## Br4Cl8K6Pd3 (space group Amm2)
HSE results
computed Eg^dir: 2.54 eV
bandgap calculated with spin–orbit coupling (SOC): 2.50 eV

## Ba2GdO6Pa (space group Fm-3m)
HSE results
computed Eg^dir: 5.35 eV
bandgap calculated with spin–orbit coupling (SOC): 5.02 eV

## tetracalcium aluminoferrite (space group Ima2)
HSE results
computed Eg^dir: 3.35 eV

## Lu2Si2O7 (space group P43212)
GW (G0W0 from r2SCAN) results
computed Eg^dir: 8.27 eV
QP weight at the VBM: 0.80
Z factor at the conduction band edge: 0.86
bandgap calculated with spin–orbit coupling (SOC): 7.92 eV
computed direct gap Eg,dir with spin-orbit coupling included: 8.14 eV
experiment: Lu2Si2O7 (C2/m): optical gap 7.15 eV (10 K, exciton peak in synchrotron VUV luminescence excitation)

## double perovskite AlO6SbSr2
HSE results
computed Eg^dir: 4.23 eV

## F7Na3Th (space group Cm)
HSE results
computed Eg^dir: 8.13 eV
bandgap calculated with spin–orbit coupling (SOC): 7.75 eV
computed direct gap Eg,dir with spin-orbit coupling included: 7.90 eV

## Na2PdSTe (space group Cm)
HSE results
computed Eg^dir: 1.98 eV

## Bi6O20SrV4 (space group P-1)
HSE results
computed Eg^dir: 4.28 eV
density ρ: 6.51 g cm⁻³
formation energy ΔEcp relative to the most competing phases: -16 meV/atom

## Cl2O4Sr3Zn2 (space group I4/mmm)
HSE results
computed Eg^dir: 2.93 eV
bandgap calculated with spin–orbit coupling (SOC): 1.91 eV

## Br2Cl4Tl2V (space group C2/m)
HSE results
computed Eg^dir: 1.73 eV
bandgap calculated with spin–orbit coupling (SOC): 1.48 eV

## Ba2RhO3F (space group P4/nmm)
HSE results
computed Eg^dir: 2.16 eV
bandgap calculated with spin–orbit coupling (SOC): 1.56 eV

## KO8ScSi2Sr2 (space group P-3m1)
HSE results
computed Eg^dir: 6.29 eV